DFT results

TcI4 (P2/c) by r²SCAN+rVV10 → average QTAIM atomic volume of Tc 16.0 Å³, average QTAIM atomic volume of I 41.3 Å³
ordered Mg0.75Hg0.25S (Pmn21) by HSE06 → calculated energy band gap 3.22 eV
Cu0.5Ag0.5CrSe2 (R3m), random alloy by r2SCAN → cell volume per atom 20.1 Å^3/atom
ZB InP, complex of a H interstitial defect and an O-on-P substitution by HSE06 (remark: O_P–H_i(0) has rearranged away from the named sites) → spin magnetic moment in the 0 charge state 0 μB
Sr2Ir3PdAs4 (P-4m2) by r2SCAN → average QTAIM charge of Sr 1.41 e, average QTAIM charge of Ir -0.69 e, average QTAIM charge of Pd -0.25 e, average QTAIM charge of As -0.12 e
Na2MgGeTe4 (I-4) by PBEsol → electron effective mass m* 0.60 m₀
Ba3SnO (Imma) by r2SCAN → cell volume per atom 32.8 Å^3/atom; vs expt.: Ba3SnO (Pm-3m): volume = 32.34 Å³/atom (diffraction)
Na5GeP3 (P21/c) by r2SCAN → elastic stiffness constant C44 19.0 GPa, elastic stiffness constant C55 18.9 GPa, elastic stiffness constant C66 23.9 GPa, elastic stiffness constant C15 2.2 GPa, elastic stiffness constant C25 -1.2 GPa, elastic stiffness constant C35 -7.2 GPa
Ti3NbSb (P-1) by r2SCAN (remark: metallic, and in good metals electrons carry most of the heat) → Pugh ratio (K/G) 2.36, longitudinal acoustic velocity 5.42 km/s, shear-wave speed cs 2.82 km/s, average sound speed v_avg 3.16 km/s, θ_Debye 359 K, amorphous limit of the lattice thermal conductivity 0.90 W m⁻¹ K⁻¹
C2H4LiNaO5 (P-1) by r²SCAN+rVV10 → elastic stiffness constant C44 15.7 GPa, elastic stiffness constant C55 6.7 GPa, elastic stiffness constant C66 6.0 GPa, elastic stiffness constant C14 -3.8 GPa, elastic stiffness constant C15 0.9 GPa, elastic stiffness constant C16 -0.9 GPa
NiAu5Ga4 (C2/m) by r2SCAN → E_f -0.19 eV atom⁻¹
Mo3Se4S2 (P3m1), electrons by r²SCAN with spin–orbit coupling (remark: The undoped crystal's own electrons and holes change the coefficient by 10 μV/K or more up to 10¹⁸ per cm³ at 600 K and up to 10¹⁹ at 900 K, and the second set's often at heavier doping and lower temperature too. Those values hang on the gap, and on giving electrons and holes the same relaxation time. r2SCAN usually makes a gap too narrow. HSE06 gives these bands a gap of 0.83 eV) → S at carrier concentration 1e+18 cm⁻³ and T = 600 K -425 uV/K, S at carrier concentration 1e+19 cm⁻³ and T = 600 K -355 uV/K, S at carrier concentration 1e+20 cm⁻³ and T = 600 K -162 uV/K, S at carrier concentration 1e+21 cm⁻³ and T = 600 K -24 uV/K
Y2RhZn16 (R3m) by r2SCAN → E_f -0.32 eV atom⁻¹
SnHPO4 (P21/c) by r²SCAN+rVV10 → energy above the hull (EAH) 0.0 meV/atom, crystal binding energy relative to isolated atoms 4.87 eV atom⁻¹, crystal density 4.06 g/cm^3, formation energy per atom including spin-orbit coupling -1.900 eV atom⁻¹; vs expt.: density = 4 g/cm³
Sn7S6Se (R-3), +2.25% biaxial strain in the (11-20) plane by PBEsol → calculated energy band gap 0.00 eV
Zr4GeC3 (P63/mmc) by r2SCAN → elastic stiffness constant C11 358 GPa, elastic stiffness constant C12 96.1 GPa, elastic stiffness constant C13 103 GPa, elastic stiffness constant C33 323 GPa, elastic stiffness constant C44 133 GPa